Calculated properties

formula & symmetry & case & method & remark & result & experimental value \\
\hline
V4GeSiC2 & P-6m2 & - & DFT (r2SCAN) & - & absorption cross section per particle volume (C$_{abs}$/V) for a small sphere immersed in water, 400 to 700 nm 13 μm²/μm³; absorption cross section per particle volume (C$_{abs}$/V) for a small sphere immersed in water, 700 to 1350 nm 4.5 μm²/μm³ & - \\
KLiTiI$_{6}$ & P312, trigonal & - & r2SCAN+rVV10 & - & Ti–I nearest-neighbor distance 2.76 Å; Li–I nearest-neighbor distance 2.92 Å; K–I nearest-neighbor distance 3.42 Å & - \\
FePd$_{2}$Pt & Fmmm, orthorhombic & - & DFT-PBEsol & - & density of states within about 0.4 eV of the Fermi energy 1.024 states/eV per atom; spin polarization around the Fermi energy -26.67 %; frequency of the highest optical mode at Γ in the computed cell 232.5 1/cm; maximum atom-resolved spin moment 3.239 Bohr magnetons & - \\
IrInSn2 & Cmcm & - & DFT (r2SCAN) & - & Ir 5d PDOS at E$_{F}$ (states/eV/Ir atom) 0.45; In 5s PDOS at E$_{F}$ (states/eV/In atom) 0.10; In 5p PDOS at E$_{F}$ (states/eV/In atom) 0.13; Sn 5s PDOS at E$_{F}$ (states/eV/Sn atom) 0.14; Sn 5p PDOS at E$_{F}$ (states/eV/Sn atom) 0.094 & - \\
Y$_{2}$Ag$_{3}$ & I4/mmm, tetragonal & - & GAM & - & minimum optical phonon frequency ω$_{min}$ at the Γ point (imaginary modes negative) 82.03 1/cm & - \\
CuAg$_{2}$In$_{4}$ & C2/m, monoclinic & - & DFT (r2SCAN) & - & N(E$_{F}$) 0.36 per eV per atom & - \\
HfIn$_{2}$ & Pnma, orthorhombic & - & DFT (r2SCAN) & - & Im ε$_{inter}$ at ħω = 0.5 eV 44; Im ε$_{inter}$ at ħω = 0.75 eV 29; Im ε$_{inter}$ at ħω = 1 eV 30; Im ε$_{inter}$ at ħω = 1.25 eV 26; Im ε$_{inter}$ at ħω = 1.5 eV 25; Im ε$_{inter}$ at ħω = 2 eV 24 & - \\
Sc$_{8}$Pt$_{4}$Cu$_{2}$ZnCd & P2/m, monoclinic & -1.6% biaxial strain in the (001) plane & HISS & - & density of states within about 0.4 eV of the Fermi energy 0.422 states/eV per atom & - \\
Rb$_{3}$Sc$_{2}$CrTe$_{6}$ & C2/m, monoclinic & - & r2SCAN+rVV10 & - & electron band mass 2.60 mₑ & - \\
Li$_{3}$LaSb$_{2}$ & P$\bar{3}$m1, trigonal & - & DFT (r2SCAN) & - & m$_{h}$* (ab plane) 1.2 mₑ; hole effective mass along the c axis 0.18 mₑ & - \\
YbZn$_{2}$As$_{2}$ & P$\bar{3}$m1, trigonal & negative charge carriers (e⁻) & r2SCAN + SOC & The undoped crystal's own electrons and holes change the coefficient by 10 μV/K or more up to 10²⁰ per cm³ at 300 K, up to 10²¹ at 600 K and up to 10²¹ at 900 K, and the second set's often at heavier doping and lower temperature too. Those values hang on the overlap, and on giving electrons and holes the same relaxation time. r2SCAN can close a real gap. HSE06 gives these bands a gap of 0.55 eV & thermoelectric power (TEP) at 600 K with doping of 1e+18 per cubic centimetre -73 uV/K; thermoelectric power (TEP) at 600 K with doping of 1e+19 per cubic centimetre -73 uV/K; thermoelectric power (TEP) at 600 K with doping of 1e+20 per cubic centimetre -72 uV/K; thermoelectric power (TEP) at 600 K with doping of 1e+21 per cubic centimetre -61 uV/K & - \\
Cs2RhBr5 & I4mm & - & r2SCAN + SOC & - & spin splitting ΔE$_{VB}$ 39 meV; valence-band spin-splitting constant 0.21 eV Å; conduction-band spin splitting 0.00 meV; spin-splitting parameter α of the conduction band 0.08 eV Å & - \\
PtAg$_{2}$Ga$_{8}$ & C2/m, monoclinic & - & DFT (r2SCAN) & - & V$_{zz}$ at the Ag nucleus 7.78 ×10²¹ V/m²; asymmetry parameter of the electric field gradient at Ag 0.34 & - \\
HgGa$_{4}$As$_{4}$Se & R3m, rhombohedral & Se-on-As antisite defect, site 3a at 0 0 0.05 & r2SCAN+rVV10 with HSE06 band edges & - & transition level ε(+1/0) measured from the VBM 0.98 eV; transition level ε(+1/0) measured down from the CBM 0.00 eV & - \\
MoPt2 & Immm & +2% biaxial strain in the (010) plane & hybrid DFT (HSE06) & - & atomic volume 15.2 Å3/atom & unstrained MoPt2 (Immm): volume 14.77 Å³/atom (diffraction) \\
RbCaH$_{2}$F & P4/mmm, tetragonal & - & hybrid DFT (HSE06) & - & minimum optical phonon frequency ω$_{min}$ at the Γ point (imaginary modes negative) 66.79 1/cm & - \\
CuSbS & Pnma, orthorhombic & - & DFT (r2SCAN) & - & n(S 3p) per atom summed over filled states 4.8; band center ε_3p − E$_{F}$ of occupied S states -4.60 eV & - \\
ScTi$_{2}$N$_{3}$ & P$\bar{3}$m1, trigonal & - & hybrid DFT (HSE06) & - & minimum optical phonon frequency ω$_{min}$ at the Γ point (imaginary modes negative) 182.3 1/cm & - \\
Sr$_{2}$Pt$_{4}$Al$_{5}$ & Fmmm, orthorhombic & - & DFT (r2SCAN) & metallic, and in good metals electrons carry most of the heat & Pugh's ratio B/G 3.32; longitudinal sound velocity v$_{L}$ 3.83 km s⁻¹; shear-wave speed c$_{s}$ 1.78 km s⁻¹; Debye sound velocity v$_{D}$ 2.00 km s⁻¹; characteristic Debye temperature Θ 216 K; κ$_{min}$ 0.54 W/mK & - \\
β-tin(II) tetraborate & - & substitutional In on the Sn site & r2SCAN with HSE06 band edges & - & unpaired-spin count for q = +1 0.00; unpaired-spin count for q = 0 1; unpaired-spin count for q = -1 0.00 & - \\
Ba$_{2}$PtCoSb$_{2}$ & P$\bar{6}$m2, hexagonal & - & hybrid DFT (HSE06) & doubtful & formation enthalpy -0.91 eV per atom & - \\
C$_{16}$H$_{14}$OS & Pc, monoclinic & - & r2SCAN+rVV10 & - & electron DOS mass m$_{de}$ 8.2 mₑ; N$_{C}$ (300 K) 5.9e+20 per cm³; E$_{CB2}$ − E$_{CB1}$ 0.00 eV; hole eff. mass 9.7 mₑ; m$_{dh}$* 11 mₑ; N$_{v}$ at room temperature 8.6e+20 per cm³ & - \\
VRu$_{3}$Si$_{2}$ & Cmcm, orthorhombic & double counting: fixed, bands: r2scan, kelvin: 600 & r2SCAN+DMFT at 600 K with a fixed double counting & - & magnetic-ion share of the DMFT DOS at the gap edge where that share is smaller (0 if gapless or if a wide band sets the gap) 0.00 % & - \\
ScWB$_{4}$ & P6/mmm, hexagonal & - & DFT (r2SCAN) & - & reflectivity (450 nm) 53 %; reflectivity (550 nm) 54 %; reflectivity (633 nm) 58 %; reflectivity (650 nm) 59 % & - \\